DFT results

[r2SCAN+rVV10] Ba4Bi2O (#107): one-dimensional r.m.s. amplitude of vibration of barium atoms at 298 K = 0.120 Å, one-dimensional r.m.s. amplitude of vibration of bismuth atoms at 298 K = 0.111 Å, one-dimensional r.m.s. amplitude of vibration of oxygen atoms at 298 K = 0.121 Å
[r2SCAN] KBaBi2CrTc3O12 (R3): formation energy = -1.84 eV atom⁻¹
[r2SCAN] (001)-oriented NbAlSb surface (#129) (remark: on (001), nearest to Al and Nb): r2SCAN dissociative adsorption energy of H2 (adjacent fragments) = 0.66 eV
[HSE06] (10-10)-oriented KRhTe2 surface (#164), 7.1 Å thick film (remark: doubtful: it includes the strain energy of another functional's geometry): specific surface energy = 0.48 J/m2
[r2SCAN] Zr5PtGa2 (#140): 4d orbital population per Zr atom (occupied states) = 3.0, normalized first moment of the occupied Zr 4d projected density of states about EF = -1.58 eV, 5d orbital population per Pt atom (occupied states) = 8.8, normalized first moment of the occupied Pt 5d projected density of states about EF = -3.82 eV, 4s orbital population per Ga atom (occupied states) = 1.1, normalized first moment of the occupied Ga 4s projected density of states about EF = -6.63 eV
[Boltzmann equation in PET-MAD, on a structure that the potential relaxed and DFT didn't] ordered Sn0.2Si0.8 (#166), temperature: 300: average κL at 300 K (MLIP, BTE) = 30.09 W/(m·K), κL along the highest-κL direction (BTE, MLIP, 300 K) = 39.33 W/(m·K), phonon thermal conductivity κph in the direction where it is lowest, from the Boltzmann equation with an ML potential at 300 K = 11.61 W/(m·K), ratio of κL along the most conductive direction to that along the least conductive at 300 K (Boltzmann transport, ML interatomic potential) = 3.39, κL,avg (300 K, isotopically pure, BTE, MLIP) = 32.65 W/(m·K), MLIP-predicted mean relative line width of the phonon modes at 300 K from the Peierls-Boltzmann equation = 0.36 %
[r2SCAN] La2Hf3Te2 (#139): formation energy = -0.92 eV atom⁻¹
[r2SCAN] Y3O3S (#148): dNN(Y–O) = 2.24 Å, dNN(Y–S) = 2.85 Å
[r2SCAN] GdZn (#221): unscreened plasma frequency = 4.43 eV, root-mean-square Fermi velocity = 5.34 ×10⁵ m/s, ρλ = 14.5 ×10⁻¹⁶ Ω m², spin polarisation of the current = -41 %
[HISS] Ca2PdSn (#123): calculated electronic band gap = 0.00 eV
[AM05] RuGa2 (Fddd): a-axis length = 4.712 Å, b lattice parameter = 8.118 Å, lattice constant c = 8.661 Å; vs experiment: a = 8.19, c = 8.712 Å (orthorhombic TiSi2 type, ceramic, powder XRD, on the paper's own axes)
[r2SCAN] V8C7 (#212), calculated at 600 K: median free path of the heat carriers = 70 nm, median heat-carrier speed = 5.2 km s⁻¹, τ_median of heat-conducting phonons = 12 ps